Simulation summary

According to GW (G0W0@HSE06), Cd2HgO3 (R-3m, No. 166) has a theoretical bandgap energy of 1.72 eV.
According to r2SCAN+rVV10, NbLiRb2S4 (Fddd, No. 70) has a theoretical bandgap energy of 2.51 eV.
According to BEEF-vdW, ordered GaAs0.4Sb0.6 (Cm, No. 8) has a theoretical bandgap energy of 0.00 eV.
According to r2SCAN, tetragonal strontium hafnium oxide (+1.5% strain along the [110] axis, no transverse cell relaxation) has a theoretical bandgap energy of 4.57 eV. Experiment gives unstrained SrHfO3 (cubic perovskite, Pm-3m) a band gap of 6.1 eV.
According to PBEsol+DMFT, Pd7Pb (Fm-3m) (on the lattice of Ag7Pb) has a theoretical bandgap energy of 0.00 eV.
According to HSE06, VTl2RbSe4 (I-42m, No. 121) has a theoretical bandgap energy of 2.26 eV.
According to HSE06, BeHg3Se2Te2 (Cmm2) has a theoretical bandgap energy of 0.78 eV.
At the HSE06 level, LiSi2N3 (Cmc21) shows a theoretical bandgap energy of 6.50 eV. Experimentally, it has an optical gap of 6.4 eV (the energy of exciton creation, at an unstated temperature, by diffuse reflectance).
At the HSE06 level, PuCuSrS3 (Cmcm, No. 63) shows a theoretical bandgap energy of 1.26 eV.
According to HSE06, the (100) surface of Na2TlPO4 (I-42m) (5.6 Å film) has a theoretical bandgap energy of 4.41 eV.
According to HSE06, Ca4Sn2SeS7 (Pm) has a theoretical bandgap energy of 1.56 eV.
According to HSE06, orthorhombic lutetium tungstate has a theoretical bandgap energy of 6.23 eV.
According to HSE06, AgZnS2O8 (C2/m, No. 12) has a theoretical bandgap energy of 1.44 eV.
According to r2SCAN, PuRh3 (Pm-3m) (+3% biaxial strain in the (110) plane, other dimensions held) has a theoretical bandgap energy of 0.00 eV. In experiments on unstrained PuRh3 (AuCu3 type, Pm-3m), the band gap is 0 eV (metallic, no gap).
At the B1WC level, LiSb3O4Cl2 (Amm2, No. 38) shows a theoretical bandgap energy of 2.97 eV.
At the WC level, magnesium monoxide (Fm-3m, No. 225) shows a theoretical bandgap energy of 4.61 eV. Experimentally, MgO (Fm-3m) has a band gap of 7.8 eV (magnesia).